Simulation summary

Within HSE06 hybrid DFT, AlSiCN (Pmn21) is found to have a theoretical band gap of 4.02 eV.

MgZnS2 (R3m) was studied in HSE06 hybrid DFT, where its theoretical band gap equals 3.66 eV.

The (10-10) surface of GaAl2P3 (P31m) (11.6 Å film) was studied in optB88-vdW, where its theoretical band gap equals 1.81 eV.

La$_2$AcGaN$_4$ (Cmcm) was studied in HSE06 hybrid DFT, where its theoretical band gap equals 1.23 eV.

Within HSE06 hybrid DFT, HfTe2 (P63mc) is found to have a theoretical band gap of 0.06 eV.

Within HSE06 hybrid DFT, Cs$_2$NaHoI$_6$ (I4/m) (remark: 4f levels left out) is found to have a theoretical band gap of 4.45 eV.

Within rSCAN, Rb$_2$NaP (P6$_3$/mmc) (+1.5% (0001) biaxial strain, out-of-plane dimension fixed) is found to have a theoretical band gap of 0.53 eV.

SrBiO$_3$ (R$\bar{3}$c) was studied in HSE06 hybrid DFT, where its theoretical band gap equals 0.00 eV.

Within GGA-PBEsol, Cr$_3$Zn$_3$O$_8$ (R$\bar{3}$m) (ferromagnetic alignment) is found to have a theoretical band gap of 0.00 eV.

Within r²SCAN+D3(BJ), LuI3 (P63/m) (+5.4% shear strain between [0001] and [11-20]) is found to have a theoretical band gap of 2.72 eV. Measurements on unstrained LuI3 (R-3) find a band gap of 4.2 eV.

Ba$_2$GdInTe$_5$ (Cmc2$_1$) was studied in GGA-PBEsol, where its theoretical band gap equals 0.65 eV.

UNp$_4$S$_{10}$ (I4/m) was studied in r2SCAN meta-GGA, where its theoretical band gap equals 0.37 eV.

Within HSE06 hybrid DFT, Pd$_2$AsSe$_3$ (C2/m) is found to have a theoretical band gap of 0.00 eV.

Cs$_3$SbSe$_3$ (P2$_1$3) was studied in HSE06 hybrid DFT, where its theoretical band gap equals 3.09 eV.

Ba2BiTaO6 (R-3) (at 4 GPa) was studied in WC, where its theoretical band gap equals 2.42 eV. As measured, Ba2BiTaO6 (R-3) has a band gap of 3.2 eV (film, 40 nm, optical absorption).

In2Al4As5Bi (P3m1) (-2.25% biaxial strain in the (0001) plane, other dimensions held) was studied in r2SCAN meta-GGA, where its theoretical band gap equals 0.30 eV.

Within DFT-LDA, a (0001) film of Mn3Co (about 8 Å thick, with Ru for the outermost Co) is found to have a theoretical band gap of 0.00 eV.

RuO$_4$ (C2/c) (at p = 6 GPa) was studied in r²SCAN+D3(BJ)-ATM+SOC, where its theoretical band gap equals 2.36 eV.

CsPbCO$_3$F (P$\bar{6}$m2) (+1.5% (0001) biaxial strain) was studied in PBEsol+SOC, where its theoretical band gap equals 2.79 eV. Experiment gives unstrained CsPbCO3F (P-6m2) a band gap of 4.15 eV.

Ba2CaTaO6 (C2/m) was studied in r2SCAN meta-GGA, where its theoretical band gap equals 0.00 eV.

Ba$_2$SrBi$_2$ (Ibam) was studied in HSE06 hybrid DFT, where its theoretical band gap equals 0.79 eV.

InNbF$_6$ (Fm$\bar{3}$m) was studied in HSE06 hybrid DFT, where its theoretical band gap equals 3.94 eV.

Within HSE06 hybrid DFT, LiCaSb (Pnma) is found to have a theoretical band gap of 1.11 eV.

C$_{13}$H$_8$Cl$_2$O (C2/c) was studied in r²SCAN+rVV10, where its theoretical band gap equals 2.93 eV.